compound	symmetry	case	functional	remark	result	experiment
amorphous Bi₂O₃-Al₂O₃-ZnO (23 mol% ZnO and 21.2 mol% Al₂O₃, balance Bi₂O₃)	-	-	r2SCAN+rVV10	a learned potential made the glass	Cahill-Pohl minimum thermal conductivity at 300 K 0.58 W m-1 K-1; Cahill-Pohl minimum thermal conductivity at high temperature 0.60 W m-1 K-1; longitudinal elastic wave speed 3.23 km s⁻¹; shear sound velocity 1.79 km s⁻¹	-
rhombohedral ZnIn₂Se₄	#160	+3% (0001) biaxial strain, out-of-plane dimension fixed	HSE06+D3	-	calculated E_g^dir 0.663 eV; energy difference ΔE with respect to the unstrained lattice 16.96 meV per atom; mean in-plane stress σ_∥ (positive = tensile) 3.383 GPa	unstrained ZnIn2Se4 (alloy, I-42m): smallest direct gap 1.82 eV
Au6Al2Sn	C2/m	-	r2SCAN	-	5p orbital population per Sn atom (occupied states) 2.8; centroid of the occupied Sn 5p PDOS (E_F = 0) -3.86 eV	-
hexagonal ZrPdGe	#186	-	MS2	-	cell volume per atom 17.4 Å³/atom	-
Ni2SiO4	Fd-3m	-	PBE+U	-	E_form -2.00 eV atom⁻¹	formation enthalpy -1390 kJ/mol (powder, 298.15 K)
tetragonal La₄CoAu₃	#123	-	r2SCAN	-	calculated band-gap energy 0.00 eV	-
monoclinic NiZrSnS₃	#11	-	r2SCAN+rVV10	-	calculated single-layer band gap 0.55 eV; calculated monolayer direct band gap 0.58 eV; calculated monolayer bandgap with SOC 0.55 eV	-
tetragonal Ti₂Ge	#140	-	r2SCAN	-	interband ε_2 at 0.5 eV 38; interband ε_2 at 0.75 eV 35; interband ε_2 at 1 eV 32; interband ε_2 at 1.25 eV 26; interband ε_2 at 1.5 eV 22; interband ε_2 at 2 eV 22	-